Within DFT (r2SCAN), Fe$_4$Ni$_3$Pt (#51) is found to have a convex hull distance ΔE$_{hull}$ of 40 meV atom⁻¹, a cohesive energy per atom of 4.92 eV per atom, a DOS at E$_F$ of 0.65 per eV per atom, a γ$_{band}$ of 12.16 mJ/(mol K²), a volumetric mass density of 10.35 g/cm³ and a DFT+SOC formation energy of -0.133 eV per atom.

ordered MoSi$_{0.5}$Ge$_{1.5}$ (#38) was studied in PBEsol+DMFT, where its Sommerfeld coefficient γ equals 0.765 mJ/(mol K²).

Pb8Te (I4/mmm) was studied in DFT (r2SCAN), where its convex hull distance ΔE$_{hull}$ equals 105 meV atom⁻¹, its cohesive energy per atom equals 2.76 eV per atom, its DOS at E$_F$ equals 0.53 per eV per atom, its γ$_{band}$ equals 11.16 mJ/(mol K²), its volumetric mass density equals 10.56 g/cm³ and its DFT+SOC formation energy equals -0.005 eV per atom.

Within DFT (r2SCAN), Pd$_2$MnIn (#47) is found to have a convex hull distance ΔE$_{hull}$ of 26 meV atom⁻¹, a cohesive energy per atom of 3.99 eV per atom, a DOS at E$_F$ of 0.35 per eV per atom, a γ$_{band}$ of 3.28 mJ/(mol K²) and a volumetric mass density of 9.82 g/cm³.

When Sr2MoO4 (I4/mmm) is measured, the Sommerfeld coefficient is 11.97 mJ/(mol K²) (below 10 K, by heat-pulse calorimetry, on a polycrystal). layered perovskite Sr2MoO4 (I4/mmm) (+3.6% shear strain between [110] and [001]) was studied in PBEsol+DMFT, where its Sommerfeld coefficient γ equals 11.844 mJ/(mol K²).

Ba$_3$TlBr (#11) was studied in r2SCAN+rVV10, where its convex hull distance ΔE$_{hull}$ equals 12 meV atom⁻¹, its cohesive energy per atom equals 3.11 eV per atom, its DOS at E$_F$ equals 0.50 per eV per atom, its γ$_{band}$ equals 5.90 mJ/(mol K²), its volumetric mass density equals 5.32 g/cm³ and its DFT+SOC formation energy equals -1.034 eV per atom.

Within DFT (r2SCAN), LaPt$_4$Sn (#216) is found to have a convex hull distance ΔE$_{hull}$ of 99 meV atom⁻¹, a cohesive energy per atom of 5.77 eV per atom, a DOS at E$_F$ of 0.65 per eV per atom, a γ$_{band}$ of 9.24 mJ/(mol K²), a volumetric mass density of 15.05 g/cm³ and a DFT+SOC formation energy of -0.751 eV per atom.

HfTiZn2 (P4/mmm) was studied in PBEsol+DMFT, where its Sommerfeld coefficient γ equals 9.572 mJ/(mol K²).